Within r²SCAN, CaSc₂Pd₄Zn (R3̄m) is found to have a shear modulus G of 24.2 GPa, a Young's modulus of 64.9 GPa, a Poisson coefficient of 0.34, a calculated density of 7.18 g cm⁻³, a bulk modulus under hydrostatic loading of 53.5 GPa and a universal elastic anisotropy (AU) of 1.4.
In₂CrF₆ (P1̄) was studied in r2SCAN+U, where its shear modulus G equals 23.8 GPa, its Young's modulus equals 61.8 GPa, its Poisson coefficient equals 0.30, its calculated density equals 5.22 g cm⁻³, its bulk modulus under hydrostatic loading equals 45.8 GPa and its universal elastic anisotropy (AU) equals 1.2.
Within r²SCAN, RbZn₁₃ (Fm3̄c) is found to have a shear modulus G of 60.6 GPa, a Young's modulus of 143 GPa, a Poisson coefficient of 0.18, a calculated density of 6.82 g cm⁻³, a bulk modulus under hydrostatic loading of 75.2 GPa and a universal elastic anisotropy (AU) of 0.07.
Pa3Rh3Sb4 (R3m) was studied in r²SCAN, where its shear modulus G equals 30 GPa and its Young's modulus equals 81 GPa.
Within GGA-PBEsol, C14 MoBe₂ is found to have a shear modulus G of 158 GPa and a Young's modulus of 377 GPa.
Within GGA-PBEsol, Mg₃Pd₆Sn (P4/mmm) is found to have a shear modulus G of 53 GPa and a Young's modulus of 139 GPa.
CrP4 (Cc) was studied in r²SCAN, where its shear modulus G equals 89.0 GPa, its Young's modulus equals 204 GPa, its Poisson coefficient equals 0.15, its calculated density equals 3.72 g cm⁻³, its bulk modulus under hydrostatic loading equals 92.3 GPa and its universal elastic anisotropy (AU) equals 0.83. When CrP4 (C2/c) is measured, the bulk modulus is 132.3 GPa (powder, X-ray diffraction in a diamond anvil cell).
Within r2SCAN+rVV10, Zn₂Sn₂Sb₃P (C2) is found to have a shear modulus G of 30.2 GPa, a Young's modulus of 76.6 GPa, a Poisson coefficient of 0.27, a calculated density of 5.54 g cm⁻³, a bulk modulus under hydrostatic loading of 55.3 GPa and a universal elastic anisotropy (AU) of 0.54.
Within r²SCAN, MgAg₅In₂ (I4/mmm) is found to have a shear modulus G of 18.3 GPa, a Young's modulus of 51.2 GPa, a Poisson coefficient of 0.40, a calculated density of 8.83 g cm⁻³, a bulk modulus under hydrostatic loading of 83.3 GPa and a universal elastic anisotropy (AU) of 17.
Cs₂CuBr₄ (Pnma) was studied in r2SCAN+rVV10, where its shear modulus G equals 5.1 GPa, its Young's modulus equals 13.8 GPa, its Poisson coefficient equals 0.35, its calculated density equals 4.27 g cm⁻³, its bulk modulus under hydrostatic loading equals 14.9 GPa and its universal elastic anisotropy (AU) equals 2.3.
Within r²SCAN, La₃Cu₂Al₄ (C2/m) is found to have a shear modulus G of 24.6 GPa, a Young's modulus of 64.9 GPa, a Poisson coefficient of 0.32, a calculated density of 5.20 g cm⁻³, a bulk modulus under hydrostatic loading of 57.4 GPa and a universal elastic anisotropy (AU) of 2.8.
Y₂FeC (Immm) was studied in r2SCAN+rVV10, where its shear modulus G equals 41.6 GPa, its Young's modulus equals 104 GPa, its Poisson coefficient equals 0.25, its calculated density equals 4.83 g cm⁻³, its bulk modulus under hydrostatic loading equals 65.4 GPa and its universal elastic anisotropy (AU) equals 1.5.
Within r²SCAN, Pt₄SiB (C2/m) is found to have a shear modulus G of 57.5 GPa, a Young's modulus of 160 GPa, a Poisson coefficient of 0.39, a calculated density of 16 g cm⁻³, a bulk modulus under hydrostatic loading of 235 GPa and a universal elastic anisotropy (AU) of 11.
Within r²SCAN, TiNb₅ (C2/m) is found to have a shear modulus G of 26.6 GPa, a Young's modulus of 75.7 GPa, a Poisson coefficient of 0.42, a calculated density of 7.94 g cm⁻³, a bulk modulus under hydrostatic loading of 163 GPa and a universal elastic anisotropy (AU) of 2.5.
FeRh₂Ir₉ (P4/mmm) was studied in r²SCAN, where its shear modulus G equals 200 GPa, its Young's modulus equals 500 GPa, its Poisson coefficient equals 0.25, its calculated density equals 19.7 g cm⁻³, its bulk modulus under hydrostatic loading equals 337 GPa and its universal elastic anisotropy (AU) equals 0.28.
VMn₃Co₄ (I4/mmm) was studied in r²SCAN, where its shear modulus G equals 116 GPa, its Young's modulus equals 285 GPa, its Poisson coefficient equals 0.23, its calculated density equals 7.92 g cm⁻³, its bulk modulus under hydrostatic loading equals 178 GPa and its universal elastic anisotropy (AU) equals 0.38.